Calculated properties

CaAuInGa in C2/m, at 1.5 GPa
functional: PET-OMat-S (machine-learned potential)
min. optical phonon freq. at Γ (imag. as negative): 59.85 cm-1

RbLaSiSe4 in P21/m
functional: r2SCAN+rVV10
atomic volume: 29.6 Å³/atom

Li4NbO4 in I4/m
functional: DFT-r2SCAN
density of electronic states at ε_F: 0.030 per eV per atom

C38H32F2N2Si2 in P-1
functional: r2SCAN+rVV10 shifted to the HSE06 gap
long-wavelength limit of the optical refractive index n_∞: 1.85
electronic dielectric constant: 3.41
refractive index at 589 nm: 1.94
long-wavelength Δn: 0.317
birefringence at a wavelength of 589 nm: 0.452
constringence: 9.2

W2Cr4Al3C3 in C2/c
functional: DFT-r2SCAN
formation energy per atom: -0.09 eV atom⁻¹

BaAg2GeTeSe3 in P1
functional: r2SCAN+rVV10 shifted to the HSE06 gap
refractive index for 589 nm light polarised at an angle of 42° to the a-axis: 2.91
589 nm refractive index along an indicatrix axis inclined at 33° to b: 3.17
refractive index (589 nm, 48° from c): 3.27

amorphous Si0.4N0.4O0.2, Mn(Si) defect, site-averaged
functional: DFT-HSE06
remark: this method failed its lab check in oxides; a learned potential made the glass
effective correlation energy U for charge state -1: 1.73 eV

CaLa2RuO6 in P21/c
functional: DFT-r2SCAN
distance to the convex hull: 8 meV/atom
cohesive energy (E_coh): 6.23 eV atom⁻¹
volumetric mass density: 6.25 g/cc

In2AsP in P-4m2
functional: DFT-HSE06
electronic dielectric constant: 10.2
refractive index n: 3.20
optical anisotropy Δn: 0.005
reflectance R (hν < E_g): 0.274
clamped-ion polarisability: 19.3 Å³ per formula unit

Sc2ZnSn2 in P4/mbm
functional: DFT-r2SCAN
main component V_zz of the EFG tensor at Sc: 1.96 ×10²¹ V/m²
η_Q(Sc): 0.79
absolute value of the nuclear quadrupole coupling constant of scandium: 10.4 MHz
Sc NQR frequency ν_NQR (highest line): 2.09 MHz
main component V_zz of the EFG tensor at Zn: -0.15 ×10²¹ V/m²
η_Q(Zn): 0.00

magnesium orthosilicate in Cmc21, biaxial ε_∥ = +1.2%, (001) plane
functional: DFT-r2SCAN
atomic volume: 8.8 Å³/atom
lab value: unstrained Mg2SiO4 (Pnma): volume 10.37 Å³/atom (diffraction)

Mg3FeSi2O8 in Pmc21
functional: r2SCAN+U
one-dimensional rms displacement of Mg atoms at 0 K: 0.050 Å
one-dimensional rms displacement of Fe atoms at 0 K: 0.041 Å
one-dimensional rms displacement of Si atoms at 0 K: 0.040 Å
one-dimensional rms displacement of O atoms at 0 K: 0.053 Å

C22H16N2O2 in P-1
functional: r2SCAN+rVV10
elastic modulus c11: 18.5 GPa
elastic modulus c12: 13.3 GPa
elastic modulus c13: 13.3 GPa
elastic modulus c22: 50.6 GPa
elastic modulus c23: 4.1 GPa
elastic modulus c33: 45.0 GPa

SrLaTeSe in R3m
functional: r2SCAN+rVV10
atomic volume: 31.9 Å³/atom

heterojunction formed by GaAs on (110)-oriented Ge
functional: DFT-r2SCAN
VBO (GaAs relative to Ge): -0.52 eV
CBO (GaAs relative to Ge): 0.06 eV

ScAsS3 in Pnma, Ge(As) defect, at the chemical potential limit most favorable to the defect
functional: r2SCAN+rVV10 with HSE06 band edges
remark: further charges may be stable
formation energy for E_F in the middle of the band gap: 0.70 eV

MgCoNiGa in F-43m
functional: DFT-r2SCAN
Ga 4p orbital occupancy per atom: 3.0
mean energy of the filled gallium 4p states measured from the Fermi level: -3.46 eV

Ca2As2O7 in P-1
functional: DFT-HSE06
computed min. direct gap: 5.66 eV
computed E_gap with SO coupling: 5.54 eV

film of hexagonal MoP (10-11) on tetragonal BaTe3 (100)
functional: r2SCAN+rVV10 with HSE06 band edges
remark: this method failed a lab check: a barrier's change between two metals on one substrate
n-type Schottky barrier height: 0.518 eV
p-type Schottky barrier height: 0.864 eV

Y2ZnAs4 in P-4m2, (110) facet
functional: DFT-PBEsol
vacuum work function: 4.34 eV

Pd3RhSe4 in P2/m, (100) facet
functional: DFT-r2SCAN
vacuum work function: 5.11 eV

L-Mg2NF, under 5 GPa
functional: DSH
computed smallest valence-to-conduction band gap at the same k-point: 4.950 eV

tetragonal Sr2ZnMoO6, La(Sr) defect
functional: r2SCAN with HSE06 band edges
remark: further charges may be stable
zero-phonon transition energy for hole capture by the q = 0 defect: 3.03 eV
reorganisation energy λ for hole capture by a centre of charge 0: 0.78 eV
⟨ħω⟩ (h⁺ capture, initial q = 0): 73 meV
Huang–Rhys factor S (lower bound, hole capture, q = 0): 10.6
classical barrier ΔE_b for non-radiative hole capture in the 0 charge state: 1.61 eV
luminescence band maximum for radiative capture of a hole by the defect with charge 0: 2.24 eV

CsAcSeTe in R3m
functional: DFT-r2SCAN
formation energy per atom: -1.94 eV atom⁻¹